DFT results

When NaLaCdTe₃ [Cmcm] is calculated with r²SCAN+rVV10, the E_above_hull is 56 meV per atom, the cohesive energy is 3.58 eV atom⁻¹, the mass per unit volume is 5.41 g/cc and the energy of formation including the spin-orbit interaction is -1.207 eV atom⁻¹. We ran r²SCAN+rVV10 on BaLaPdSe₃ [Cmcm] and found that its average Bader charge of Ba is 1.44 e, its average Bader charge of La is 1.79 e, its average Bader charge of Pd is -0.11 e and its average Bader charge of Se is -1.04 e. When Au₃Sb [Pmmn] is calculated with r2SCAN, the ⟨V_Bader⟩(Au) is 20.5 Å3 and the ⟨V_Bader⟩(Sb) is 20.7 Å3. We ran r2SCAN on Ca₃Hf₂Ge [Pmmn] (remark: the magnetic order is undecided) and found that its site magnetic moment (max.) is 0.03 Bohr magnetons, its μ_0M is 0.01 T and its magnitude of the spin polarisation P at the Fermi energy is 4 %. We ran r²SCAN+rVV10 on Ga4Sb3As [I-42m] and found that its rms displacement of Ga along c at 298 K is 0.103 Å, its square root of the mean-square displacement (MSD) of Ga along an axis normal to c at 298 K is 0.103 Å, its rms displacement of Sb along c at 298 K is 0.095 Å, its square root of the mean-square displacement (MSD) of Sb along an axis normal to c at 298 K is 0.096 Å, its rms displacement of As along c at 298 K is 0.092 Å and its square root of the mean-square displacement (MSD) of As along an axis normal to c at 298 K is 0.094 Å. When ordered YTe₀.₅Se₁.₅ [P4̄m2] is calculated with SevenNet-0 (machine-learned potential), the heat of formation is -1.49 eV atom⁻¹. When C₆H₆KLiO₇ [P1̄] is calculated with r²SCAN+rVV10 shifted to the HSE06 gap, the photon energy hν at the 1 per micron onset of direct absorption is 6.45 eV, the calculated excess of the optical onset over the energy gap is 0.17 eV, the photon energy hν at the 10 per micron onset of direct absorption is 7.57 eV, the optical absorption coefficient for vertical transitions at a wavelength of 589 nm is 0.00 per μm and the ideal solar conversion efficiency of a 0.5 micron thick PV cell without phonon-assisted absorption is 0.0 %. We ran r2SCAN on Ca₄MnN₄ [P1̄] and found that its NN Mn–N separation is 1.87 Å and its NN Ca–N separation is 2.35 Å. We ran r2SCAN on TbIrGe [Pnma] and found that its modulus of rigidity (G) is 68.0 GPa, its elastic modulus (E) is 176 GPa, its Poisson's ratio is 0.30, its mass per unit volume is 12.5 g/cc, its bulk modulus B is 145 GPa and its universal anisotropy factor A_U is 0.41. We ran PBEsol on ordered Hg₀.₂₅Zn₀.₇₅Te [Amm2] and found that its cell volume per atom is 29.5 A^3/atom. We ran a hybrid's calculation of manganese's light (HSE06 ΔSCF on r²SCAN+U's structure, scaled to measurement) on MgGa₂GeN₄ [Pmn2₁] and found that its emission energy E_em of Mn²⁺ is 2.116 eV. We ran r2SCAN on Ti2MoAl [P4/mmm] and found that its K_0 is 145 GPa.